- monoclinic Rh2Ga9 (Pc): DFT-PBEsol superconducting gap parameter Δ 0.16 meV, spread in the pairing gap Δ 42 %, superconducting London penetration depth 78 nm, coherence length in the superconducting state 430 nm, phonon-enhanced Sommerfeld coefficient 9.5 mJ/(K² mol of formula units), total DOS at the Fermi level (both spins) 0.24 per eV per atom; vs observed: Sommerfeld coefficient = 7.6 mJ/(mol K²) (Rh2Ga9 type)
- hexagonal Ti3SiC2 (P6_3/mmc): DFT (r2SCAN) superconducting gap parameter Δ 0.060 meV, superconducting London penetration depth 54 nm, coherence length in the superconducting state 1200 nm, phonon-enhanced Sommerfeld coefficient 7.2 mJ/(K² mol of formula units), total DOS at the Fermi level (both spins) 0.37 per eV per atom, plasma frequency 4.3 eV; vs observed: Sommerfeld coefficient = 6.42 mJ/(mol K²) (MAX phase, low-temperature heat capacity)
- SrPt3P (P4/nmm): PBEsol with spin–orbit coupling superconducting gap parameter Δ 1.2 meV, spread in the pairing gap Δ 81 %, superconducting London penetration depth 86 nm, coherence length in the superconducting state 32 nm, phonon-enhanced Sommerfeld coefficient 12 mJ/(K² mol of formula units), total DOS at the Fermi level (both spins) 0.45 per eV per atom; vs observed: Sommerfeld coefficient = 12.7 mJ/(mol K²) (polycrystal, specific heat)
- rock-salt SnAs (Fm-3m): PBEsol with spin–orbit coupling superconducting gap parameter Δ 0.12 meV, superconducting London penetration depth 27 nm, coherence length in the superconducting state 1800 nm, phonon-enhanced Sommerfeld coefficient 2.2 mJ/(K² mol of formula units), total DOS at the Fermi level (both spins) 0.32 per eV per atom, plasma frequency 8.9 eV; vs observed: Sommerfeld coefficient = 2.66 mJ/(mol K²) (from 0.4 to 6 K, by thermal relaxation calorimetry, on a crystal)
- beta-Sn: PBEsol with spin–orbit coupling superconducting gap parameter Δ 0.44 meV, spread in the pairing gap Δ 44 %, superconducting London penetration depth 29 nm, coherence length in the superconducting state 360 nm, phonon-enhanced Sommerfeld coefficient 1.9 mJ/(K² mol of formula units), total DOS at the Fermi level (both spins) 0.47 per eV per atom; vs observed: Sommerfeld coefficient = 1.78 mJ/(mol K²) (β (white))
- Bi-IV: PBEsol with spin–orbit coupling superconducting gap parameter Δ 1.6 meV, spread in the pairing gap Δ 11 %, superconducting London penetration depth 88 nm, coherence length in the superconducting state 23 nm, phonon-enhanced Sommerfeld coefficient 4.3 mJ/(K² mol of formula units), total DOS at the Fermi level (both spins) 0.56 per eV per atom; vs observed: Bi (R-3m): Sommerfeld coefficient = 0.008 mJ/(mol K²)
- tetragonal LaPtGe (I4_1md): DFT (r2SCAN) superconducting gap parameter Δ 0.96 meV, spread in the pairing gap Δ 55 %, superconducting London penetration depth 91 nm, coherence length in the superconducting state 41 nm, phonon-enhanced Sommerfeld coefficient 8.2 mJ/(K² mol of formula units), total DOS at the Fermi level (both spins) 0.59 per eV per atom; vs observed: Sommerfeld coefficient = 7.11 mJ/(mol K²) (from 3.2 to 7.7 K, by heat capacity, on a polycrystal)
- hexagonal Ir (P6_3/mmc): PBEsol with spin–orbit coupling superconducting gap parameter Δ 0.13 meV, superconducting London penetration depth 30 nm, coherence length in the superconducting state 620 nm, phonon-enhanced Sommerfeld coefficient 3.5 mJ/(K² mol of formula units), total DOS at the Fermi level (both spins) 1.00 per eV per atom, plasma frequency 7.9 eV; vs observed: Ir (A1, Fm-3m): Sommerfeld coefficient = 3.19 mJ/(mol K²)
- cubic Ca3Ir4Ge4 (I-43m): DFT (r2SCAN) superconducting gap parameter Δ 0.79 meV, spread in the pairing gap Δ 21 %, superconducting London penetration depth 120 nm, coherence length in the superconducting state 31 nm, phonon-enhanced Sommerfeld coefficient 35 mJ/(K² mol of formula units), total DOS at the Fermi level (both spins) 0.75 per eV per atom; vs observed: Sommerfeld coefficient = 25 mJ/(mol K²) (roughly, at low temperatures, from the heat capacity, on a polycrystal)
- alpha-ThSi2-type LaSi2: DFT (r2SCAN) superconducting gap parameter Δ 0.29 meV, spread in the pairing gap Δ 22 %, superconducting London penetration depth 49 nm, coherence length in the superconducting state 320 nm, phonon-enhanced Sommerfeld coefficient 4.9 mJ/(K² mol of formula units), total DOS at the Fermi level (both spins) 0.45 per eV per atom; vs observed: Sommerfeld coefficient = 6 mJ/(mol K²) (ThSi2 type, polycrystal)
- LaRuSi3 (I4mm): DFT (r2SCAN) superconducting gap parameter Δ 0.17 meV, spread in the pairing gap Δ 45 %, superconducting London penetration depth 56 nm, coherence length in the superconducting state 480 nm, phonon-enhanced Sommerfeld coefficient 6.7 mJ/(K² mol of formula units), total DOS at the Fermi level (both spins) 0.39 per eV per atom; vs observed: Sommerfeld coefficient = 6.5 mJ/(mol K²) (at a low temperature, by relaxation calorimetry, on a polycrystal)
- CaCu5-type LaCu5: DFT (r2SCAN) superconducting gap parameter Δ 0.12 meV, superconducting London penetration depth 47 nm, coherence length in the superconducting state 580 nm, phonon-enhanced Sommerfeld coefficient 13 mJ/(K² mol of formula units), total DOS at the Fermi level (both spins) 0.62 per eV per atom, plasma frequency 5.1 eV; vs observed: Sommerfeld coefficient = 14.4 mJ/(mol K²) (Haucke compound, polycrystal, low-temperature calorimetry)
- NbO (Pm-3m): DFT (r2SCAN) superconducting gap parameter Δ 0.36 meV, spread in the pairing gap Δ 100 %, superconducting London penetration depth 45 nm, coherence length in the superconducting state 240 nm, phonon-enhanced Sommerfeld coefficient 2.5 mJ/(K² mol of formula units), total DOS at the Fermi level (both spins) 0.34 per eV per atom; vs observed: Sommerfeld coefficient = 2.48 mJ/(mol K²) (ordered defect NaCl)
- L12 ScGa3 (Pm-3m): DFT (r2SCAN) superconducting gap parameter Δ 0.35 meV, spread in the pairing gap Δ 14 %, superconducting London penetration depth 35 nm, coherence length in the superconducting state 320 nm, phonon-enhanced Sommerfeld coefficient 6.7 mJ/(K² mol of formula units), total DOS at the Fermi level (both spins) 0.45 per eV per atom; vs observed: Sommerfeld coefficient = 7.04 mJ/(mol K²) (below 8 K, from the heat capacity, on a single crystal)
- maldonite (Au2Bi): DFT (r2SCAN) superconducting gap parameter Δ 0.48 meV, spread in the pairing gap Δ 53 %, superconducting London penetration depth 64 nm, coherence length in the superconducting state 180 nm, phonon-enhanced Sommerfeld coefficient 3.2 mJ/(K² mol of formula units), total DOS at the Fermi level (both spins) 0.21 per eV per atom; vs observed: Sommerfeld coefficient = 2.301 mJ/(mol K²) (by low-temperature heat capacity, on a single crystal)
- Np (Pnma): PBEsol with spin–orbit coupling superconducting gap parameter Δ 0.019 meV, superconducting London penetration depth 110 nm, coherence length in the superconducting state 910 nm, phonon-enhanced Sommerfeld coefficient 7.4 mJ/(K² mol of formula units), total DOS at the Fermi level (both spins) 2.30 per eV per atom, plasma frequency 2.0 eV; vs observed: Sommerfeld coefficient = 12.4 mJ/(mol K²)
- Ti2GeC MAX phase: DFT (r2SCAN) superconducting gap parameter Δ 0.028 meV, superconducting London penetration depth 49 nm, coherence length in the superconducting state 2900 nm, phonon-enhanced Sommerfeld coefficient 5.4 mJ/(K² mol of formula units), total DOS at the Fermi level (both spins) 0.42 per eV per atom, plasma frequency 4.7 eV; vs observed: Sommerfeld coefficient = 4.8 mJ/(mol K²) (at low temperatures, from the heat capacity)